Simulation summary

formula, symmetry, case, method, remark, result, observed
Y6Sb3AsS2, C2/m, -, r2SCAN+rVV10, -, PDOS(EF) of yttrium 4d orbitals per eV per atom of Y 0.46; PDOS(EF) of antimony 5s orbitals per eV per atom of Sb 0.003; PDOS(EF) of antimony 5p orbitals per eV per atom of Sb 0.11; PDOS(EF) of arsenic 4s orbitals per eV per atom of As 0.005; PDOS(EF) of arsenic 4p orbitals per eV per atom of As 0.076; PDOS(EF) of sulfur 3p orbitals per eV per atom of S 0.050, -
YNi4ZnAl2, R-3m, -, DFT-r2SCAN, -, CIELAB lightness L* 82; a* (CIELAB colour) 0.00; b* 7; chroma in the CIE L*a*b* colour space 7, -
RbBa2PtO4, I4/mmm, -, DFT-HSE06, -, calculated Eg 1.52 eV, -
SrCa5Zn6, Cmmm, -, DFT-r2SCAN, -, hyperbolic spectral bandwidth Δ(ħω) 0.00 eV; average interband contribution to Im(ε) in the 800–2500 nm range 15, -
half-Heusler YAuSn, F-43m, -, DFT-r2SCAN, signs depend on the cell's orientation, piezoelectric stress coefficient e14 0.39 C m⁻², -
amorphous (MgO)0.442(SiO2)0.395(Al2O3)0.081(La2O3)0.081, -, -, a learned potential, -, mass density 3.400 g/cc; number density n 77.313 atoms/nm³; mean cationic coordination number 4.831, -
LaIrNi, P-6m2, -, DFT-PBEsol, -, frequency of the lowest Γ-point optical mode (negative values denote imaginary frequencies) 84.96 cm^-1, -
"P6/mmm VB2(10-11) on Pmn21 Cu2HgSiS4(010), fit 2", -, -, r2SCAN+rVV10, -, shortest interatomic distance across the interface 2.00 angstrom; interfacial dipole shift -0.272 eV, -
PtSnO4, C2/m, -, r2SCAN+rVV10, -, calculated Eg (1L) 2.52 eV; calculated minimum direct band gap of the monolayer 2.52 eV; calculated SOC-included band gap Eg of the monolayer 2.47 eV, -
PtTa2S6, C2/m, "Br substituting for S (site 2 of 3), 1 in 18", HSE06+D3(BJ), -, electronic density of states near the Fermi level (within about 0.4 eV) 0.097 states/eV per atom, -
Nb2W6Mo3, C2/m, -, DFT-r2SCAN, -, average Bader charge of Nb 0.55 e; average Bader charge of W -0.18 e; average Bader charge of Mo -0.01 e, -
Mg3PdIn3Ge2, P-62m, -, DFT-r2SCAN, -, reflection dip wavelength λ_dip 530 nm; reflectance at the local minimum of the reflection spectrum 59 %, -
Sc2Pd3In, P-3m1, -, DFT-r2SCAN, -, real relative permittivity (n² − k²) at 633 nm -4.2; imaginary part of the dielectric function at 633 nm 5.8, -
NaCu(SO4)2, C2/m, -, DFT-r2SCAN, -, Cu 3d PDOS per atom integrated over occupied states 8.9; occupied Cu 3d band centre relative to the VBM -3.46 eV; S 3p PDOS per atom integrated over occupied states 1.2; occupied S 3p band centre relative to the VBM -6.20 eV; O 2p PDOS per atom integrated over occupied states 4.9; occupied O 2p band centre relative to the VBM -3.05 eV, -
CoCO3 (cobalt carbonate), Pnma, -, r2SCAN+U, -, rate of change of the band gap with pressure -3.6 meV/GPa; calculated hydrostatic deformation potential of the gap (dE_g/dlnV) 0.45 eV; calculated aV (lowest direct gap) 0.35 eV; d ln μ/d ln V of the magnetic moment μ 0.06; bulk modulus −V(∂P/∂V) 125 GPa, "CoCO3 (calcite structure, R-3c): bulk modulus = 125 GPa (powder, 300 K, high-pressure energy-dispersive XRD)"
SrAu2SnSe4, I222, "Al_Sn center, in the growth environment that most promotes this defect", r2SCAN+rVV10 with HSE06 band edges, -, formation energy in the 0 charge state with the Fermi level at the valence band maximum 0.40 eV; formation energy in the -1 charge state with the Fermi level at the valence band maximum 0.44 eV, -
Cs2MoCl6 (cesium hexachloromolybdate(IV)), Fm-3m, -, r2SCAN+U+rVV10, -, main component Vzz of the EFG tensor at Cs 1.21 ×10²¹ V/m²; Cs-site field-gradient asymmetry parameter 0.00; size of the Cs NMR quadrupolar coupling CQ 0.101 MHz; position of the highest-frequency peak in the cesium NQR spectrum 0.022 MHz; main component Vzz of the EFG tensor at Mo 15.7 ×10²¹ V/m²; Mo-site field-gradient asymmetry parameter 0.00, -
GeO2 (germanium dioxide), C2/m, -, DFT-HSE06, -, formation energy -1.67 eV per atom, "GeO2 (hexagonal, P3121): formation enthalpy = -551 kJ/mol (298 K)"
Ir2Pt5Ge3Si5, R3m, -, GAM, -, formation energy -0.04 eV per atom, -
VCrFe2(1 1 0) surface, F-43m, t_film = 4.0 Å, r2SCAN+SOC, doubtful: it includes the strain energy of another functional's geometry, γ_surf 2.79 J m⁻², -
ordered Sr0.5Ca0.5YS2, P2/m, -, DFT-r2SCAN, -, shear modulus of elasticity 49.8 GPa; elastic modulus 123 GPa; Poisson's ratio 0.23; ρ 3.94 g/cc; bulk modulus −V(∂P/∂V) 76.1 GPa; universal anisotropic index 0.87, -
Ag2Ni3F8, C2/m, -, r2SCAN+U and HSE06, -, frequency of the highest polar LO mode 491 cm^-1, -
V3O5F(0 0 1) surface, Pmn21, "top layer F, then V", DFT-r2SCAN, -, work function φ 5.06 eV, -
1L MoSe2/Mg(10-10), -, -, r2SCAN+rVV10, -, work per unit area to rigidly separate the interface 0.552 J m⁻²; interlayer distance 2.57 angstrom; contact work function 3.76 eV, -
Be2CuAlTe4, I-42m, at 3 GPa, DFT-HSE06, -, volume per atom 23.8 A^3/atom, -
Sc2TiRh3, Cmmm, -, DFT-r2SCAN, -, volume-normalized absorption cross section of a small nanosphere in water (400–700 nm) 15 μm²/μm³; volume-normalized absorption cross section of a small nanosphere in water (700–1350 nm) 6.4 μm²/μm³, -
Au (gold), -, "(1 1 1) slab, top layer Au, then Au", DFT-r2SCAN, -, γ_surf 0.87 J m⁻², "Au (fcc, Fm-3m): mean surface energy = 1.4 J/m²"
K2GaAlO4, P2/m, -, MACE-MPA-0 (machine-learned potential), without LO-TO splitting, ω_max(Γ) 556 cm^-1, -
Lu4O, Pm-3m, -, HSEsol, -, calculated Eg 0.00 eV, -
NbAgAu, P4/nmm, -, DFT-r2SCAN, -, PDOS(EF) of niobium 4d orbitals per eV per atom of Nb 0.63; PDOS(EF) of silver 4d orbitals per eV per atom of Ag 0.030; PDOS(EF) of gold 5d orbitals per eV per atom of Au 0.077, -
RaLaEuZnO5, Fmmm, -, DFT-r2SCAN, -, effective DOS Nv (T = 300 K) 2.5e+19 per cm³; VB1–VB2 splitting in the spin channel of the VBM 0.01 eV; ΔE to VB top of opposite spin 0.18 eV, -
rhombohedral aluminum carbide, -, "Rh_Al center (4-fold site), substituted fraction x = 1/28", DFT-PBEsol, -, substitution energy E_sub 3.63 eV, -